First-principles data

Sn3ZrS7Te [P3m1, #156], +0.8% uniaxial strain along [1-100] by r2SCAN+rVV10 => V/N 24.3 Å³ per atom
Cu2PSe3 [Imm2, #44] by DFT-r2SCAN => V/N 20.6 Å³ per atom
Ir3Sn2Sb [P-62m] by DFT-r2SCAN => V/N 20.0 Å³ per atom
Ni4GeSi [P4/mmm, #123] by MS0 => V/N 12.5 Å³ per atom
In3P2As [P-3m1, #164], -0.5% uniaxial strain along [0001] by optB88-vdW => V/N 22.2 Å³ per atom
RuNaRbF6 [P312, #149] by DFT-PBEsol => V/N 18.3 Å³ per atom
C6H9N5Pd [P-1], at 8 GPa by rVV10 => V/N 7.8 Å³ per atom [measured: C6H9N5Pd (P-1) at ambient pressure: volume 10.02 Å³/atom (150 K, diffraction)]
Bi4O7 [P-1, #2], +2% biaxial strain in the (001) plane by MACE-MPA-0 (machine-learned potential) => V/N 16.6 Å³ per atom [measured: unstrained Bi4O7 (P-1): volume 15.47 Å³/atom (diffraction)]
In2NaRbI8 [P-3, #147] by r2SCAN+rVV10 => V/N 43.2 Å³ per atom
Hf2ZrO5Se [P21/c] by r2SCAN+rVV10 => V/N 12.7 Å³ per atom
low-temperature germanium(IV) sulfide [Fdd2, #43] by rVV10 => V/N 25.9 Å³ per atom [measured: volume 24.82 Å³/atom (diffraction)]
Y2RaF8 [C2/m, #12] by DFT-r2SCAN => V/N 14.4 Å³ per atom
URb2Te2Se [C2/m, #12] by r2SCAN+rVV10 => V/N 37.4 Å³ per atom
SnCu3 [Pm-3m, #221] by DFT-PBEsol => V/N 13.8 Å³ per atom [measured: SnCu3 (Cmcm): volume 14.27 Å³/atom (293 K, diffraction)]
Pt3Pd2Y [P6/mmm, #191] by DFT-r2SCAN => V/N 17.9 Å³ per atom
NiCoAs [P4/nmm, #129] by MACE-MPA-0 (machine-learned potential) => V/N 12.5 Å³ per atom
pyrite-type ruthenium disulphide [Pa-3, #205] by BLYP => V/N 16.0 Å³ per atom [measured: volume 14.72 Å³/atom (diffraction)]
AgMgRbTe2 [I-4m2, #119] by DFT (LDA) => V/N 29.2 Å³ per atom
NpBa2Cl8 [C2/m, #12] by r2SCAN+rVV10 => V/N 26.9 Å³ per atom
ZrHf2S3Se3 [P3m1, #156], at 1 GPa by HSE06+D3 => V/N 23.3 Å³ per atom
PbSn5C4Ge2 [P1, #1] by DFT-r2SCAN => V/N 20.1 Å³ per atom
Pd2TiCa [P4/mmm, #123] by DFT-r2SCAN => V/N 18.6 Å³ per atom
Al2BaB2O7 [Cmcm, #63] by DFT-HSE06 => V/N 12.0 Å³ per atom
Ti4SnGeAs2Te4 [I-42m], at 1.5 GPa by r2SCAN+D3(BJ) => V/N 19.8 Å³ per atom
YCu3O8Se2Cl [Pmmn, #59] by r2SCAN+U => V/N 13.9 Å³ per atom
Ba2CaO3 [P-3m1] by PBE0 => V/N 18.6 Å³ per atom
Ba3SiS3O2 [Cmm2] by r2SCAN+D3(BJ) => V/N 25.3 Å³ per atom
Y6C3N2 [C2/m, #12] by r2SCAN+rVV10 => V/N 17.5 Å³ per atom
KCsF2 [R-3m, #166] by PET-MAD-S 1.6 (machine-learned potential) => V/N 22.7 Å³ per atom
hexagonal tungsten carbide, -1.2% uniaxial strain along [1-100] by DFT-r2SCAN => V/N 10.3 Å³ per atom [measured: unstrained WC (P-6m2): volume 10.38 Å³/atom (300 K, diffraction)]
AuNaRb3ICl2 [Pm, #6] by DFT-HSE06 => V/N 38.4 Å³ per atom
chromium diarsenide [P-6m2, #187] by DFT-PBEsol => V/N 16.7 Å³ per atom